{"formula": "hexagonal BaBi₂In₂", "sg": "P6₃/mmc, hexagonal", "xc": "r2SCAN+rVV10", "nearest neighbours (In–In) [Å]": 2.80, "nearest neighbours (In–Bi) [Å]": 2.98, "nearest neighbours (Ba–Bi) [Å]": 3.53}
{"formula": "GeTeSe glass (atomic ratio Ge:Te:Se = 49:29:22)", "xc": "r2SCAN+rVV10", "remark": "a learned potential made the glass; this method failed its lab check; its conductivities tend to be low", "Allen-Feldman thermal conductivity (100 K) [W/(m K)]": 0.162, "Allen-Feldman thermal conductivity (150 K) [W/(m K)]": 0.171, "Allen-Feldman thermal conductivity (200 K) [W/(m K)]": 0.175, "Allen-Feldman thermal conductivity (250 K) [W/(m K)]": 0.177, "Allen-Feldman thermal conductivity (400 K) [W/(m K)]": 0.179, "Allen-Feldman thermal conductivity (500 K) [W/(m K)]": 0.180}
{"formula": "orthorhombic B₁₈ClLi₇", "sg": "Amm2, orthorhombic", "xc": "r2SCAN+SOC", "r2SCAN gap with the coupling [eV]": 1.47}
{"formula": "tetragonal KLi₄Rb₃Te₄", "sg": "I4mm, tetragonal", "case": "-1.5% biaxial strain in the (001) plane, other dimensions held", "xc": "N12", "electron effective mass [electron masses]": 0.23}
{"formula": "tetragonal gallium(III) phosphide (GaP)", "sg": "P4₂/mnm, tetragonal", "xc": "DFT-r2SCAN", "bulk modulus [GPa]": 82, "measured": "GaP (F-43m): bulk modulus 88.7 GPa"}
{"formula": "BiAsO4", "sg": "P21/m", "xc": "r2SCAN+D4", "magnetic moment [μB per atom]": 0.0}
{"formula": "CuAu-ordered AlAs₂In", "case": "tin at the indium position", "xc": "r2SCAN+rVV10 with HSE06 band edges", "transition level above valence band (+1/0) [eV]": 1.52, "transition level below conduction band (+1/0) [eV]": 0.01}
{"formula": "tetragonal AgZn", "sg": "I4₁/amd, tetragonal", "xc": "DFT-r2SCAN", "mean Bader basin volume (Ag) [Å³]": 17.6, "mean Bader basin volume (Zn) [Å³]": 13.6}
{"formula": "CsCl-type GaNi", "xc": "DFT-PBEsol", "formation energy [eV per atom]": -0.4, "measured": "formation enthalpy -89.81 kJ/mol (powder, 298 K, direct synthesis calorimetry)"}
{"formula": "orthorhombic AgK₂S₄Sb", "sg": "Pnn2, orthorhombic", "case": "hydrogen interstitial", "xc": "DFT-HSE06", "transition level above valence band (+1/-1) [eV]": 1.02, "transition level below conduction band (+1/-1) [eV]": 1.18}
{"formula": "monoclinic MgSb₃Zn₂", "sg": "P2₁/c, monoclinic", "case": "temperature: 600, bands: hse06, carriers: holes, doping: 19", "xc": "phonons at Γ and the response to a field (r2SCAN)", "static permittivity, as AMSET was given it": 25.2, "polar phonon's effective energy [meV]": 19}
{"formula": "trigonal MnO₆PaSb", "sg": "P3̄1c, trigonal", "xc": "r2SCAN+U", "magnetic moment [μB per atom]": 0.0}
{"formula": "orthorhombic BaBrMnO₂", "sg": "Cmcm, orthorhombic", "xc": "DFT-HSE06", "calculated least direct gap [eV]": 4.78}
{"formula": "monoclinic ClH₂O₆RbSe₂Zn", "sg": "P2/c, monoclinic", "case": "fluorine at the oxygen position, site 4g at 0.03 0.22 0.93", "xc": "r2SCAN with HSE06 band edges", "transition level above valence band (+1/0) [eV]": 2.56, "transition level below conduction band (+1/0) [eV]": 3.34, "transition level above valence band (0/-1) [eV]": 3.32, "transition level below conduction band (0/-1) [eV]": 2.59}
{"formula": "monoclinic K₃NaO₈W₂", "sg": "C2/c, monoclinic", "case": "n-type carriers", "xc": "r2SCAN+SOC", "remark": "The electrons are so heavy that they may hop rather than move in bands, which the calculation assumes", "highest power factor over relaxation time (300 K) [×10¹⁰ W/(m K² s)]": 4.9, "highest power factor over relaxation time (600 K) [×10¹⁰ W/(m K² s)]": 4.6, "highest power factor over relaxation time (900 K) [×10¹⁰ W/(m K² s)]": 5.6}
{"formula": "tetragonal silver aluminium telluride (AgAlTe₂)", "sg": "I4̄2d, tetragonal", "xc": "r2SCANh", "remark": "without LO-TO splitting", "highest zone-center phonon [cm⁻¹]": 318}
{"formula": "orthorhombic Fe₃MnP₄", "sg": "Pmm2, orthorhombic", "xc": "DFT-r2SCAN", "formation energy [eV per atom]": 0.1}
{"formula": "monoclinic manganese difluoride (MnF₂)", "sg": "C2/m, monoclinic", "xc": "r2SCAN+U", "volume [Å³ per atom]": 12, "measured": "MnF2 (P42/mnm): volume 13.11 Å³/atom (diffraction)"}
{"formula": "Ca2AgFeO3Se", "sg": "P4/nmm", "xc": "DFT-r2SCAN", "bulk over shear modulus": 2.07, "longitudinal sound speed [km/s]": 5.61, "transverse sound speed [km/s]": 3.04, "mean sound speed [km/s]": 3.39, "Debye temperature [K]": 409, "minimum lattice thermal conductivity [W/(m K)]": 1.1}
{"formula": "monoclinic Al₄Fe₃Pd", "sg": "P2/m, monoclinic", "xc": "DFT-r2SCAN", "formation energy [eV per atom]": -0.4}
{"formula": "trigonal MgSe₄Te₂Zn₅", "sg": "P31m, trigonal", "xc": "SevenNet-l3i5 (machine-learned potential)", "bulk modulus [GPa]": 50}
{"formula": "cubic AlZr₃", "sg": "Pm3̄n, cubic", "xc": "DFT-r2SCAN", "absorption of a small sphere in water (400 to 700 nm) [μm²/μm³]": 15, "absorption of a small sphere in water (700 to 1350 nm) [μm²/μm³]": 4.0}
{"formula": "amorphous Ta₀.₈La₀.₂O₂.₃/InAs heterojunction", "xc": "r2SCAN with hybrid band edges", "remark": "a learned potential made the glass; this method failed its lab check", "electron barrier [eV]": 2.862, "hole barrier [eV]": 2.591}
{"formula": "ScHfZnIn", "sg": "P4mm", "xc": "DFT-r2SCAN", "interband ε2 (0.5 eV)": 61, "interband ε2 (0.75 eV)": 56, "interband ε2 (1 eV)": 37, "interband ε2 (1.25 eV)": 28, "interband ε2 (1.5 eV)": 24, "interband ε2 (2 eV)": 18}